Simulation summary

compound & space group & theory & result & experiment \\
\hline
Cs$_3$Sm$_7$Te$_{12}$ & Pmn2$_1$, #31 & HSEsol & density 5.75 g cm⁻³; energy relative to the most stable decomposition products 9 meV per atom & - \\
Pd$_5$ZnSe & P4/mmm, #123 & r2SCAN & density 10.26 g cm⁻³; average nearest-neighbor distance 2.602 angstrom; cell parameter a 3.952 angstrom; length of lattice vector c 7.010 angstrom; average distance from the Zn site to its 12 nearest neighbors 2.758 angstrom & a = 3.936, c = 6.913 Å (single crystal, 100 K, single-crystal synchrotron X-ray diffraction) \\